DFT results

- Ag2AlSr2 (Fdd2): r2SCAN E_hull 10 meV atom⁻¹, cohesive energy per atom 2.87 eV atom⁻¹, density of states at the Fermi level 0.77 per eV per atom, band value of the electronic specific heat coefficient 9.05 mJ/(mol K²), theoretical density 5.06 g/cm3
- PdBi (P21/c): r2SCAN E_hull 37 meV atom⁻¹, cohesive energy per atom 3.45 eV atom⁻¹, density of states at the Fermi level 0.44 per eV per atom, band value of the electronic specific heat coefficient 2.08 mJ/(mol K²), theoretical density 12.23 g/cm3, ΔEf with SOC -0.194 eV atom⁻¹; vs experiment: PdBi (P21): Sommerfeld coefficient 4.42 mJ/(mol K²) (below 5 K, from the heat capacity, on a single crystal); PdBi (sobolevskite, P63/mmc): density 11.88 g/cm³ (X-ray density)
- FeNi6Rh (P-6m2): r2SCAN E_hull 31 meV atom⁻¹, cohesive energy per atom 4.79 eV atom⁻¹, density of states at the Fermi level 0.93 per eV per atom, band value of the electronic specific heat coefficient 17.60 mJ/(mol K²), theoretical density 9.46 g/cm3
- Ni2RuZn (P4/mmm): r2SCAN E_hull 92 meV atom⁻¹, cohesive energy per atom 4.30 eV atom⁻¹, density of states at the Fermi level 0.68 per eV per atom, band value of the electronic specific heat coefficient 6.40 mJ/(mol K²), theoretical density 9.93 g/cm3
- GaO2V (C2/m): r²SCAN+U E_hull 179 meV atom⁻¹, density of states at the Fermi level 0.06 per eV per atom, band value of the electronic specific heat coefficient 0.52 mJ/(mol K²), theoretical density 5.51 g/cm3
- LaMg2Sr (P4/mmm): r2SCAN E_hull 43 meV atom⁻¹, cohesive energy per atom 2.36 eV atom⁻¹, density of states at the Fermi level 0.67 per eV per atom, band value of the electronic specific heat coefficient 6.36 mJ/(mol K²), theoretical density 3.36 g/cm3
- Fe2P2Zr (I4/mmm): r2SCAN E_hull 46 meV atom⁻¹, cohesive energy per atom 5.15 eV atom⁻¹, density of states at the Fermi level 0.36 per eV per atom, band value of the electronic specific heat coefficient 4.25 mJ/(mol K²), theoretical density 6.98 g/cm3
- Ga4ScV2 (I4/mmm): r2SCAN E_hull 0.0 meV atom⁻¹, cohesive energy per atom 4.04 eV atom⁻¹, density of states at the Fermi level 0.42 per eV per atom, band value of the electronic specific heat coefficient 6.86 mJ/(mol K²), theoretical density 6.45 g/cm3
- TmRh2Si2 (I4/mmm): r2SCAN E_hull 0.0 meV atom⁻¹, density of states at the Fermi level 0.42 per eV per atom, band value of the electronic specific heat coefficient 4.95 mJ/(mol K²), theoretical density 8.99 g/cm3
- Co5Pt6V (Immm): r2SCAN E_hull 16 meV atom⁻¹, cohesive energy per atom 5.45 eV atom⁻¹, density of states at the Fermi level 0.47 per eV per atom, band value of the electronic specific heat coefficient 13.3 mJ/(mol K²), theoretical density 15.51 g/cm3, ΔEf with SOC -0.244 eV atom⁻¹
- BaPdZn3 (Cmcm): r2SCAN E_hull 82 meV atom⁻¹, cohesive energy per atom 2.45 eV atom⁻¹, density of states at the Fermi level 0.35 per eV per atom, band value of the electronic specific heat coefficient 4.20 mJ/(mol K²), theoretical density 6.94 g/cm3
- Zr3Zn11 (Immm): r2SCAN E_hull 14 meV atom⁻¹, cohesive energy per atom 2.66 eV atom⁻¹, density of states at the Fermi level 0.47 per eV per atom, band value of the electronic specific heat coefficient 15.7 mJ/(mol K²), theoretical density 7.46 g/cm3